DFT-r2SCAN run on Na3CeHo2S6 (C2/m, no. 12) finished: average volume per atom = 23 Å3/atom
rVV10 run on COSe (R3m), at 2 GPa finished: average volume per atom = 19 Å3/atom
DFT-r2SCAN run on MnGaSn (I4mm, no. 107), +1.5% (001) biaxial strain finished: average volume per atom = 19 Å3/atom
r2SCAN+D3(BJ) run on Cd5MgS3Se3 (P3m1, no. 156) finished: average volume per atom = 26 Å3/atom
DFT-r2SCAN run on Na5HgF8 (I-4, no. 82) finished: average volume per atom = 12 Å3/atom
PET-OMat-S (machine-learned potential) run on Ti5NbCo4 (P4/mmm, no. 123) finished: average volume per atom = 14 Å3/atom
r2SCAN+rVV10 run on Sr2AuAl (R3m) finished: average volume per atom = 35 Å3/atom
DFT-r2SCAN run on RbGe (rubidium germanide) (I41/acd, no. 142) finished: average volume per atom = 35 Å3/atom; vs measured: RbGe (P-43n): volume = 35.92 Å³/atom (296 K, diffraction)
DFT-PBEsol run on Hf2ZrFe4Ge4 (Immm, no. 71) finished: average volume per atom = 15 Å3/atom
PET-OMat-S (machine-learned potential) run on Nb8Os (I4/mmm, no. 139) finished: average volume per atom = 18 Å3/atom
DFT-HSE06 run on NbAu5 (Cmmm, no. 65), +1% (001) biaxial strain finished: average volume per atom = 18 Å3/atom
DFT-PBEsol run on Ge3Si4 (R-3m, no. 166) finished: average volume per atom = 21 Å3/atom
r2SCAN+rVV10 run on KPb2NpCl8 (P2/m, no. 10) finished: average volume per atom = 31 Å3/atom
r2SCAN+rVV10 run on TiTe3 (titanium tritelluride) (Cmcm, no. 63) finished: average volume per atom = 28 Å3/atom
DFT-PBEsol run on ReNiSn (P-42m, no. 111) finished: average volume per atom = 16 Å3/atom
r2SCAN+rVV10 run on FrAuCl4 (C2/c, no. 15) finished: average volume per atom = 31 Å3/atom
r2SCAN+D3(BJ)-ATM run on Ag2ZrTeO6 (R3, no. 146) finished: average volume per atom = 14 Å3/atom
r2SCAN+U run on Sr5Co2F16 (Ccce, no. 68) finished: average volume per atom = 15 Å3/atom
DFT (LDA) run on Rb2AuBi (Cmcm, no. 63) finished: average volume per atom = 35 Å3/atom
DFT-r2SCAN run on Nb2CuSi2 (C2/m) finished: average volume per atom = 14 Å3/atom
r2SCAN+rVV10 run on HgTc2O8 (P-3m1, no. 164) finished: average volume per atom = 15 Å3/atom
DFT-r2SCAN run on NaLi3Ru2O6 (C2/m, no. 12) finished: average volume per atom = 9 Å3/atom
r2SCAN+rVV10 run on RbBiCl14 (P1) finished: average volume per atom = 29 Å3/atom
DFT-r2SCAN run on Mg2ScNbN4 (P2/m, no. 10) finished: average volume per atom = 11 Å3/atom
PET-OMat-S (machine-learned potential) run on Rb2CuBrCl2I (Amm2) (remark: not the ground state) finished: average volume per atom = 38 Å3/atom
r2SCAN+D3(BJ) run on VTi2Se6 (R-3) finished: average volume per atom = 21 Å3/atom
r2SCAN+D3(BJ) run on Sn3S5Te (P31m) finished: average volume per atom = 25 Å3/atom
PET-MAD-S 1.6 (machine-learned potential) run on B2AsSb (R3m) finished: average volume per atom = 16 Å3/atom
r2SCAN+U+rVV10 run on KAgCoCl5 (C2/c, no. 15) finished: average volume per atom = 26 Å3/atom
BLYP run on perovskite potassium copper fluoride (I4/mcm, no. 140) finished: average volume per atom = 15 Å3/atom; vs measured: volume = 13.49 Å³/atom (diffraction)
DFT-PBEsol run on Ga6P3As2Sb (Pmm2, no. 25) finished: average volume per atom = 22 Å3/atom
DFT-r2SCAN run on PbGeSi (P-3m1, no. 164) finished: average volume per atom = 27 Å3/atom